Computed values

In experiments on PbTe (Fm-3m), the linear thermal expansion coefficient is 19.8 10⁻⁶/K (300 K) and the heat capacity is 50.7 J/(mol K). In experiments on PbTe (altaite, Fm-3m), the standard entropy is 110 J/(mol K) (298.15 K). In experiments on PbTe (cubic, Fm-3m), the linear thermal expansion coefficient is 19.8 10⁻⁶/K (300 K). In experiments on PbTe (rocksalt, Fm-3m), the Grüneisen parameter is 2.03 (X-ray diffraction).
Q: What does GGA-PBEsol give for lead telluride (PbTe) [P63/mmc, No. 194]?
A: The orientation-averaged linear thermal expansion coefficient αL(300 K) is 17.35 ppm/K, the in-plane (⊥ c) coefficient of linear thermal expansion at room temperature is 19.38 ppm/K, the c-axis coefficient of thermal expansion (CTE) at room temperature is 13.27 ppm/K, the Grüneisen coefficient at a temperature of 300 K is 1.819, the constant-pressure heat capacity at room temperature is 50.80 J/(mol K) and the S_298.15 is 110.70 J/(mol K).

When MgSiO3 (R-3) is measured, the linear thermal expansion coefficient is 8.13 10⁻⁶/K (298 to 876 K, X-ray cell volumes), the linear thermal expansion coefficient is 10 10⁻⁶/K (ilmenite, along c, 298 to 876 K), the heat capacity is 77 J/(mol K) (300 K, smoothed fit to three published calorimetric data sets) and the standard entropy is 54.013 J/(mol K) (akimotoite, 298 K). When MgSiO3 (Pbca) is measured, the Grüneisen parameter is 1.05 (single crystal, 295 K).
Q: What does GGA-PBEsol give for akimotoite (magnesium metasilicate) (MgSiO3)?
A: The orientation-averaged linear thermal expansion coefficient αL(300 K) is 6.563 ppm/K, the in-plane (⊥ c) coefficient of linear thermal expansion at room temperature is 5.620 ppm/K, the c-axis coefficient of thermal expansion (CTE) at room temperature is 8.450 ppm/K, the Grüneisen coefficient at a temperature of 300 K is 1.308, the constant-pressure heat capacity at room temperature is 80.50 J/(mol K) and the S_298.15 is 54.70 J/(mol K).

Q: What does PET-OMAD-S (machine-learned potential) give for CoPtSi4 [P4/mmm, No. 123]?
A: The orientation-averaged linear thermal expansion coefficient αL(300 K) is 9.548 ppm/K, the Grüneisen coefficient at a temperature of 300 K is 1.861, the constant-pressure heat capacity at room temperature is 130.74 J/(mol K) and the S_298.15 is 136.92 J/(mol K).

Task: estimate the GGA-PBEsol result for NiPdIn2 [P4/mmm, No. 123].
Answer: orientation-averaged linear thermal expansion coefficient αL(300 K) 18.88 ppm/K, Grüneisen coefficient at a temperature of 300 K 3.107, constant-pressure heat capacity at room temperature 103.28 J/(mol K) and S_298.15 170.04 J/(mol K)

Q: What does GGA-PBEsol give for Ti4IrRh3Sb4 [P-43m, No. 215]?
A: The orientation-averaged linear thermal expansion coefficient αL(300 K) is 6.938 ppm/K, the Grüneisen coefficient at a temperature of 300 K is 1.629, the constant-pressure heat capacity at room temperature is 281.3 J/(mol K), the S_298.15 is 365.5 J/(mol K) and the birefringence (ne − no) is 0.000.

Task: estimate the GGA-PBEsol result for RuPdAl2 [P4/mmm, No. 123].
Answer: orientation-averaged linear thermal expansion coefficient αL(300 K) 9.027 ppm/K, Grüneisen coefficient at a temperature of 300 K 1.954, constant-pressure heat capacity at room temperature 91.28 J/(mol K) and S_298.15 102.72 J/(mol K)

Q: What does r²SCAN give for Be6Te5O [P31m, No. 157]?
A: The orientation-averaged linear thermal expansion coefficient αL(300 K) is 8.771 ppm/K, the Grüneisen coefficient at a temperature of 300 K is 1.075, the constant-pressure heat capacity at room temperature is 243.8 J/(mol K) and the S_298.15 is 284.9 J/(mol K).

Task: estimate the r²SCAN result for Ga4PN3 [Cm, No. 8].
Answer: orientation-averaged linear thermal expansion coefficient αL(300 K) 4.614 ppm/K, Grüneisen coefficient at a temperature of 300 K 0.864, constant-pressure heat capacity at room temperature 154.08 J/(mol K) and S_298.15 154.32 J/(mol K)

Task: estimate the r²SCAN result for TiCu2 [P6/mmm, No. 191].
Answer: orientation-averaged linear thermal expansion coefficient αL(300 K) 11.76 ppm/K, in-plane (⊥ c) coefficient of linear thermal expansion at room temperature 10.19 ppm/K, c-axis coefficient of thermal expansion (CTE) at room temperature 14.89 ppm/K, Grüneisen coefficient at a temperature of 300 K 1.720, constant-pressure heat capacity at room temperature 72.54 J/(mol K) and S_298.15 92.91 J/(mol K)

Task: estimate the r²SCAN result for GaAlSb2 [P21/m, No. 11].
Answer: orientation-averaged linear thermal expansion coefficient αL(300 K) 6.132 ppm/K, Grüneisen coefficient at a temperature of 300 K 0.730, constant-pressure heat capacity at room temperature 93.52 J/(mol K) and S_298.15 141.68 J/(mol K)

Q: What does GGA-PBEsol give for wolframite-type scandium niobate (ScNbO4) [P2/c, No. 13]?
A: The orientation-averaged linear thermal expansion coefficient αL(300 K) is 3.821 ppm/K, the Grüneisen coefficient at a temperature of 300 K is 0.725, the constant-pressure heat capacity at room temperature is 113.34 J/(mol K) and the S_298.15 is 104.40 J/(mol K).

Experimentally, InN (P63mc) has a linear thermal expansion coefficient of 3.8 10⁻⁶/K (wurtzite, 298 K), a heat capacity of 41.22 J/(mol K) (wurtzite) and a standard entropy of 43.5 J/(mol K) (hexagonal, 298 K).
Task: estimate the r²SCAN result for wurtzite InN [P63mc].
Answer: orientation-averaged linear thermal expansion coefficient αL(300 K) 3.552 ppm/K, Grüneisen coefficient at a temperature of 300 K 0.720, constant-pressure heat capacity at room temperature 39.04 J/(mol K) and S_298.15 45.08 J/(mol K)